First-principles data

InN$_{2}$Sc, (110) thin film, ≈9-Å-thick layer, film plane {100} in the underlying cubic frame, outermost Sc exchanged for Y by PBEsol => mean distance to the nearest neighbour 2.251 Å, height between the outermost atoms 7.092 Å, distance from a replaced site to the nearest atom of the rest of the film 2.282 Å
Cd$_{2}$Cl$_{3}$I$_{5}$Mg$_{2}$, atomically thin sheet by PBEsol => mean distance to the nearest neighbour 2.734 Å, height between the outermost atoms 3.561 Å, lattice constant a 7.931 Å, lattice constant b 13.99 Å, mean distance from Cl to its 3 nearest neighbours 2.622 Å, mean distance from I to its 3 nearest neighbours 2.921 Å
Al$_{2}$AsP [P3m1, trigonal], under biaxial strain of +3.6% in the (0001) plane, other dimensions fixed by PBEsol => mean distance to the nearest neighbour 2.442 Å, shortest distance from P to its first shell of neighbours 2.405 Å, longest distance from P to its first shell of neighbours 2.461 Å
In$_{2}$NSb [R3m, rhombohedral], cell parameters taken from In$_{2}$NAs by r2SCAN => mean distance to the nearest neighbour 2.280 Å, mean distance from the Sb site to its 4 nearest neighbours 2.670 Å
Ag$_{2}$AlAs$_{2}$GaI$_{2}$ [C2, monoclinic], (100) facet, film thickness 15.3 Å by PBEsol => mean distance to the nearest neighbour 2.498 Å, distance between the film's outermost nuclei 13.72 Å, shortest distance between two atoms 2.349 Å
zincblende indium monophosphide, uniaxial ε_[111] = +2.4%, ε$_{⊥}$ = 0 by PBEsol => mean distance to the nearest neighbour 2.562 Å, shortest distance from In to its first shell of neighbours 2.562 Å, longest distance from In to its first shell of neighbours 2.583 Å
Ge$_{2}$SeTe, atomically thin sheet, biaxially strained in plane by +2% by r2SCAN+rVV10 => mean distance to the nearest neighbour 2.612 Å, height between the outermost atoms 8.737 Å, shortest distance from Te to its first shell of neighbours 2.749 Å, longest distance from Te to its first shell of neighbours 3.519 Å
B1 magnesium monoxide, under biaxial strain of +2% in the (110) plane, other dimensions fixed by PBEsol => mean distance to the nearest neighbour 2.126 Å, shortest distance from Mg to its first shell of neighbours 2.126 Å, longest distance from Mg to its first shell of neighbours 2.147 Å
B$_{2}$NP [P3m1, trigonal], under biaxial strain of +1.5% in the (0001) plane, other dimensions fixed by PBEsol => mean distance to the nearest neighbour 1.702 Å, shortest distance from P to its first shell of neighbours 1.861 Å, longest distance from P to its first shell of neighbours 1.976 Å
Te$_{2}$TlY [R$\bar{3}$m, rhombohedral], cell parameters taken from TlSbTe$_{2}$ by PBEsol => mean distance to the nearest neighbour 3.128 Å, mean distance from the Y site to its 6 nearest neighbours 3.061 Å
ZrSiC2 [P3m1], -4.5% biaxial strain in the (0001) plane, other dimensions held by r2SCAN => mean distance to the nearest neighbour 1.907 Å, shortest distance from Si to its first shell of neighbours 1.823 Å, longest distance from Si to its first shell of neighbours 1.928 Å
C$_{4}$CoSc$_{3}$ [Immm, orthorhombic], (100) facet, film thickness 8.5 Å by r2SCAN => mean distance to the nearest neighbour 1.837 Å, distance between the film's outermost nuclei 6.814 Å, shortest distance between two atoms 1.340 Å
alpha-tungsten monocarbide, under biaxial strain of +3% in the (0001) plane, other dimensions fixed by PBEsol => mean distance to the nearest neighbour 2.229 Å, shortest distance from C to its first shell of neighbours 2.229 Å, longest distance from C to its first shell of neighbours 2.229 Å
CaF2-type platinum dialuminide, cell parameters taken from PtGa$_{2}$ by PBEsol => mean distance to the nearest neighbour 2.564 Å, mean distance from the Al site to its 4 nearest neighbours 2.564 Å
Cs3Bi [Fm-3m] by r2SCAN => mean distance to the nearest neighbour 4.060 Å, lattice constant a 9.376 Å, mean distance from the Cs site to its 8 nearest neighbours 4.060 Å; vs measured: a = 9.31 Å (powder, X-ray diffraction)
silver bismuth sulphide [R$\bar{3}$m, rhombohedral], cell parameters taken from KBiS$_{2}$ by PBEsol => mean distance to the nearest neighbour 2.957 Å, mean distance from the Ag site to its 6 nearest neighbours 3.065 Å
Cd$_{4}$MgSe$_{5}$ [I$\bar{4}$m2, tetragonal], (100) facet, film thickness 8.6 Å by PBEsol => mean distance to the nearest neighbour 2.574 Å, distance between the film's outermost nuclei 6.952 Å, shortest distance between two atoms 2.520 Å
YInN2 [R-3m], on the lattice of ScInN2 by PBEsol => mean distance to the nearest neighbour 2.273 Å, mean distance from the Y site to its 6 nearest neighbours 2.302 Å
LiZnP [F-43m], -1.5% uniaxial strain along [001], other dimensions held by PBEsol => mean distance to the nearest neighbour 2.449 Å, shortest distance from Zn to its first shell of neighbours 2.449 Å, longest distance from Zn to its first shell of neighbours 2.449 Å
AlF$_{5}$Fe [Immm, orthorhombic], (100) facet, film thickness 9.0 Å by PBEsol => mean distance to the nearest neighbour 1.819 Å, distance between the film's outermost nuclei 7.765 Å, shortest distance between two atoms 1.729 Å
AsGa$_{3}$P$_{2}$ [Cm, monoclinic], (010) facet, film thickness 17.5 Å by PBEsol => mean distance to the nearest neighbour 2.360 Å, distance between the film's outermost nuclei 16.25 Å, shortest distance between two atoms 2.317 Å
CuAl2-type NiTa$_{2}$, (101) facet, film thickness 3.8 Å by PBE => mean distance to the nearest neighbour 2.521 Å, distance between the film's outermost nuclei 2.189 Å, shortest distance between two atoms 2.486 Å
hexagonal indium mononitride, (10$\bar{1}$0) facet, film thickness 6.1 Å by PBEsol => mean distance to the nearest neighbour 2.063 Å, distance between the film's outermost nuclei 4.123 Å, shortest distance between two atoms 2.040 Å
Ga3AlAs4 [R3m], (11-20) surface, 10.0 Å film by PBEsol => mean distance to the nearest neighbour 2.436 Å, distance between the film's outermost nuclei 8.490 Å, shortest distance between two atoms 2.416 Å
otavite (cadmium(II) carbonate) [R$\bar{3}$c, rhombohedral], cell parameters taken from CaCO$_{3}$ by PBEsol => mean distance to the nearest neighbour 1.509 Å, mean distance from the Cd site to its 6 nearest neighbours 2.348 Å
zincblende GeSi [F$\bar{4}$3m, cubic], under +2.25% shear between [110] and [001] by PBEsol => mean distance to the nearest neighbour 2.387 Å, shortest distance from Si to its first shell of neighbours 2.387 Å, longest distance from Si to its first shell of neighbours 2.411 Å
lanthanum hexaboride [Pm$\bar{3}$m, cubic], under biaxial strain of -2.4% in the (001) plane, other dimensions fixed by PBEsol => mean distance to the nearest neighbour 1.810 Å, shortest distance from B to its first shell of neighbours 1.604 Å, longest distance from B to its first shell of neighbours 1.737 Å